{"formula": "S1 Se2 Sn2 Te1 Zn2", "sg": "P3m1", "xc": "HSE", "calculated VBM–CBM gap [eV]": 0.38}
{"formula": "Ca1 Hg1 Se2", "sg": "R-3m", "xc": "HSE", "calculated VBM–CBM gap [eV]": 1.35}
{"formula": "Ag2 Cl8 Pu1 Sr1", "sg": "P-1", "xc": "r²SCAN+rVV10", "calculated VBM–CBM gap [eV]": 0.43}
{"formula": "Mo4 Pt4 Ru4 Ta1 W3", "sg": "Immm", "xc": "r²SCAN+SOC", "calculated VBM–CBM gap [eV]": 0.00}
{"formula": "Al2 Rh1 Ru2 Ti1", "sg": "Cmmm", "xc": "HSE", "calculated VBM–CBM gap [eV]": 0.00}
{"formula": "Ag4RuO5", "sg": "P-1", "xc": "r²SCAN", "calculated VBM–CBM gap [eV]": 0.29}
{"formula": "CoNi12Ag3", "sg": "P4/mmm", "xc": "PBEsol+DMFT", "calculated VBM–CBM gap [eV]": 0.00}
{"formula": "Ca3 Nb6 O11", "sg": "P-3m1", "xc": "DD-RSH-CAM with spin-orbit coupling", "calculated VBM–CBM gap [eV]": 1.72}
{"formula": "C1 Hf1 N1 V1", "sg": "P4/nmm", "xc": "BEEF-vdW", "calculated VBM–CBM gap [eV]": 0.00}
{"formula": "Cr1 Li1 O2", "sg": "C2/m", "xc": "HSE", "calculated VBM–CBM gap [eV]": 4.74}
{"formula": "N1 Ni1 Te1", "sg": "Immm", "xc": "HSE", "calculated VBM–CBM gap [eV]": 0.00}
{"formula": "Ag1 P1 S4", "sg": "P-1", "xc": "HSE", "calculated VBM–CBM gap [eV]": 1.15}
{"formula": "Hf0.629Zr0.371S2", "sg": "P-3m1", "case": "random alloy", "xc": "HSE", "calculated VBM–CBM gap [eV]": 1.76}
{"formula": "Cm2Sb", "sg": "I4/mmm", "xc": "r²SCAN+rVV10", "calculated VBM–CBM gap [eV]": 0.00}
{"formula": "As4SO7", "sg": "P-1", "xc": "HSE06+D3(BJ)", "calculated VBM–CBM gap [eV]": 4.15}
{"formula": "Ge7 Si1 Sn8", "sg": "P3m1", "case": "+1.5% isotropic strain within the (11-20) plane", "xc": "r²SCAN+D3(BJ)", "calculated VBM–CBM gap [eV]": 0.00}
{"formula": "(101)-oriented Ba1 Ni1 Si1 surface", "sg": "P4/nmm", "case": "film thickness 11.1 Å", "xc": "rMS-RPBEl", "calculated VBM–CBM gap [eV]": 0.00}
{"formula": "Gd1 Nb1 O4", "sg": "P2/c", "xc": "HSE", "calculated VBM–CBM gap [eV]": 4.96, "experiment": "Gd1 Nb1 O4 (C2/c): optical gap 4.93 eV (from a fit that allows for excitons, at an unstated temperature, by diffuse reflectance, on a powder)"}
{"formula": "Pd1 Rh1 Se4", "sg": "P2/m", "xc": "r²SCAN+rVV10", "calculated VBM–CBM gap [eV]": 0.00}
{"formula": "Cl1 Hf1 I3", "sg": "P6_3mc", "case": "with the lattice vectors of TiClI3", "xc": "vdW-DF", "calculated VBM–CBM gap [eV]": 2.83}
{"formula": "Sr3C4Te", "sg": "C2/m", "xc": "HSE", "calculated VBM–CBM gap [eV]": 1.58}
{"formula": "Sb2 Sc2 Se3 Te3", "sg": "Pm", "xc": "HSE", "remark": "doubtful: the cells may differ in a second way, such as a distortion that only some of them made, so their differences needn't come from the stated change", "calculated VBM–CBM gap [eV]": 0.82}
{"formula": "Ba2 Cr1 O6 Sb1", "sg": "Fm-3m", "xc": "r²SCAN+U", "calculated VBM–CBM gap [eV]": 1.60}
{"formula": "Cd5 Pb1 S6", "sg": "P3m1", "xc": "HSE", "calculated VBM–CBM gap [eV]": 2.13}
{"formula": "wolframite InTaO4", "xc": "r²SCAN", "calculated VBM–CBM gap [eV]": 4.26}
{"formula": "Pd4Cu", "sg": "I4/mmm", "case": "(110) surface, 5.8 Å film", "xc": "r²SCAN", "calculated VBM–CBM gap [eV]": 0.00}
{"formula": "Cr1 I8 Li5", "sg": "Cmmm", "xc": "HSE", "calculated VBM–CBM gap [eV]": 2.05}
{"formula": "In1 La2 O6 Sc1", "sg": "P2_1/c", "case": "at 9 gigapascals", "xc": "HSE", "calculated VBM–CBM gap [eV]": 5.65}
{"formula": "Te1 Tl2", "sg": "Cmcm", "xc": "HSE", "calculated VBM–CBM gap [eV]": 0.00}
{"formula": "LiZrIrPb", "sg": "F-43m", "xc": "HSE", "calculated VBM–CBM gap [eV]": 2.00}
{"formula": "Hf2 O6 Pd1", "sg": "Pbcn", "xc": "r²SCAN", "calculated VBM–CBM gap [eV]": 1.25}
{"formula": "Mo3 Na1 Se3", "sg": "P6_3/m", "xc": "HSE", "calculated VBM–CBM gap [eV]": 0.00}